Simulation summary

Calculations on Tl4SIF (P2_1/m) with r2SCAN+rVV10 yield a quadrupole coupling size (I) of 65.1 MHz, a highest NQR line (I) of 17.3 MHz, a field gradient Vzz (F) of 1.49 ×10²¹ V/m² and a field gradient's asymmetry (F) of 0.78.
Calculations on ScAgZnSn (Pmmm) with DFT (r2SCAN) yield a formation energy of -0.34 eV per atom.
With DFT-PBEsol, we obtain for MnIr3Ga4 (Im-3m) (remark: not the ground state) a formation energy of -0.31 eV per atom.
With DFT (r2SCAN), we obtain for LiPt2Sn3 (P6_3/mmc) a formation energy of -0.47 eV per atom.
Calculations on NaRbO2 (Imm2) with WC (remark: doubtful: it includes the strain energy of another functional's geometry) yield a formation energy of -0.99 eV per atom.
Calculations on a La2Si3O9(10-11) slab (P6_3/m) (terminated by SiO over O) with DFT (r2SCAN) yield an outer atoms move out from slab middle (Si) of -1.23 Å and an outer atoms move out from slab middle (O) of 0.08 Å.
With OFR2, we obtain for Ta2ZrCN2 (P3m1) a volume of 11.2 Å³ per atom.
Calculations on Mg6SeS5 (P-62m) with hybrid DFT (HSE06) yield a formation energy of -1.53 eV per atom.
Calculations on a nitrogen-on-selenium substitution in Mg2Cd2Te3Se (C2) with r2SCAN+rVV10 with HSE06 band edges (remark: further charges may be stable) yield a transition level above valence band (0/-1) of 0.33 eV and a transition level below conduction band (0/-1) of 1.99 eV.
Calculations on Mo2WB2 (P4/mbm) with DFT-PBEsol yield a density of states within about 0.2 eV of the Fermi level of 0.467 states/eV per atom, a shear modulus (Hill average) of 184.6 GPa, a Young's modulus (Hill average) of 466.9 GPa, an elastic constant C11 of 582.5 GPa, an elastic constant C12 of 190.2 GPa and an elastic constant C13 of 224.7 GPa.
Calculations on Mg6ZnIn (P-6m2) with DFT (r2SCAN) yield a resistivity times mean free path along worst axis of 14.1 ×10⁻¹⁶ Ω m².
With AM05, we obtain for Rb2PtC6N6 (P-31m) a calculated smallest direct gap of 5.796 eV.
With DFT (r2SCAN), we obtain for PtBi2S (R-3m) a states at the Fermi level per eV per atom of its element (Pt 5d) of 0.18, a states at the Fermi level per eV per atom of its element (Bi 6s) of 0.025, a states at the Fermi level per eV per atom of its element (Bi 6p) of 0.50 and a states at the Fermi level per eV per atom of its element (S 3p) of 0.29.
Calculations on O on F's site in Ba2WO3F4 (Cc) (site 4a at 0.19 0.08 0.89) with r2SCAN with HSE06 band edges yield an emission width at 300 K (electron capture at charge 0) of 0.82 eV.
With DFT (r2SCAN), we obtain for RhGa5 (Cmcm) a permittivity at 633 nm (ε1) of -1.2 and a permittivity at 633 nm (ε2) of 26.
Calculations on a bilayer with InOCl on top of MoSi2N4 with r2SCAN+rVV10 with HSE06 band edges (remark: this method failed a lab check: barrier for holes) yield a hole barrier from the lower sheet into the upper of 2.79 eV.
Calculations on a gallium-on-hafnium substitution complexed with an yttrium-on-zirconium substitution in HZO (HfZrO4) (Pc) (an ordered alloy) with DFT (r2SCAN) yield a transition level above valence band (0/-2) of 0.53 eV.
With DFT (r2SCAN), we obtain for apatite-type barium chloroarsenate (at 300 K) a lattice thermal conductivity of 1.0 W/(m K), an isotopically pure lattice thermal conductivity of 1.1 W/(m K), a lattice thermal conductivity in 100 nm grains of 0.88 W/(m K), a lattice thermal diffusivity of 0.57 mm²/s, an isochoric heat capacity of 1.84 MJ/(m³ K) and a heat capacity weighted anharmonic linewidth percent of frequency of 6.0.
With hybrid DFT (HSE06), we obtain for Cs4KZn3F12 (Im-3m) a calculated gap of one spin of 7.82 eV.
With DFT (r2SCAN), we obtain for Ruddlesden-Popper Ca3Ti2O7 a largest longitudinal e of 4.87 C/m², a largest longitudinal d of 26.5 pC/N, a largest shear d of 41.7 pC/N, a size of hydrostatic d of 15.9 pC/N, a largest longitudinal g of 27.8 mV m/N and a largest thickness coupling k2 of 10.4 %.
With DFT (r2SCAN), we obtain for Ca3Co2Cu2P4 (P-3m1) a field gradient Vzz (Co) of -2.07 ×10²¹ V/m², a field gradient's asymmetry (Co) of 0.01, a quadrupole coupling size (Co) of 21.0 MHz, a highest NQR line (Co) of 4.51 MHz, a field gradient Vzz (Cu) of 10.9 ×10²¹ V/m² and a field gradient's asymmetry (Cu) of 0.01.
Calculations on a fluorine-on-selenium substitution in CdAl4As4Se (R3m) (in the growth that favours it most) with r2SCAN with HSE06 band edges (remark: further charges may be stable) yield a formation energy with Fermi level at valence band top (charge +1) of 0.23 eV, a formation energy with Fermi level at valence band top (charge 0) of 1.42 eV and a formation energy with Fermi level at valence band top (charge -1) of 2.40 eV.
Calculations on Al2SbP (P-4m2) with r2SCAN+rVV10 (remark: without LO-TO splitting) yield a highest zone-center phonon of 389 cm⁻¹.
Calculations on hafnium monosulfide (HfS) (I4_1md) with derived from Boltzmann transport at a constant relaxation time (r2SCAN's bands fitted to HSE06's, with spin-orbit coupling), and from Boltzmann transport with scattering in proportion to the density of states (r2SCAN's bands fitted to HSE06's, with spin-orbit coupling) yield a Seebeck coefficient without doping at 300 K on which both models agree of 124 μV/K.
Calculations on a nitrogen-on-oxygen substitution complexed with a niobium-on-tin substitution in rutile tin dioxide (P4_2/mnm) with PBE0 yield a transition level above valence band (+1/0) of 1.79 eV.
With DFT-PBEsol, we obtain for the (10-12) surface of Cr2GeC (P63/mmc) (no spin) a surface energy of 2.01 J/m².
With r2SCAN+rVV10, we obtain for C9H24CoNP2S (P-1) an electron effective mass of 2.10 electron masses.
Calculations on Sr2LaCu2GaO7 (Ima2) with DFT (r2SCAN) yield a field gradient Vzz (Sr) of -3.28 ×10²¹ V/m², a field gradient's asymmetry (Sr) of 0.77, a quadrupole coupling size (Sr) of 24.2 MHz, a highest NQR line (Sr) of 3.83 MHz, a field gradient Vzz (La) of -12.1 ×10²¹ V/m² and a field gradient's asymmetry (La) of 0.16.
With DFT (r2SCAN), we obtain for Hf3Zn7Al2 (R-3m) a plasma frequency of 2.96 eV, a rms Fermi velocity of 3.89 ×10⁵ m/s, a resistivity times mean free path of 24.4 ×10⁻¹⁶ Ω m², a lowest plasma frequency of 2.75 eV, a highest plasma frequency of 3.06 eV and a resistivity times mean free path along best axis of 22.9 ×10⁻¹⁶ Ω m².
With DFT (r2SCAN), we obtain for Hf3Pd2CuAl3 (P-62m) a shear modulus of 53.2 GPa, a Young's modulus of 143 GPa, a Poisson ratio of 0.34, a density of 9.74 g/cm³, a hydrostatic bulk modulus of 147 GPa and a universal anisotropy index of 6.5.
With DFT (r2SCAN), we obtain for Hf4C2Te (R-3m) a states at Fermi level with spin-orbit coupling of 0.49 per eV per atom.
With hybrid DFT (HSE06), we obtain for anatase-type ZrO2 (I41/amd) a calculated least direct gap of 5.78 eV and a calculated band gap with spin-orbit coupling of 5.55 eV. Experiment gives ZrO2 (monoclinic, P21/c) a smallest direct gap of 5.3 eV (electron energy loss spectroscopy). Experiment gives ZrO2 (phase not stated) a band gap of 5.8 eV (indirect).